First-principles data

| Crystal | Space group | measured | Method | Result |
|---|---|---|---|---|
| YIrB | Pbca | - | r²SCAN | volume 17.2 Å³ per atom |
| LiAgTc2O8 | P-3m1 | - | r²SCAN | mean electron effective mass 4.40 electron masses |
| UO | Fm-3m | volume = 14.89 Å³/atom (diffraction) | optB88-vdW | volume 14.5 Å³ per atom |
| GaAl3N4 | Pmn21 | - | r²SCAN | formation energy -1.39 eV per atom |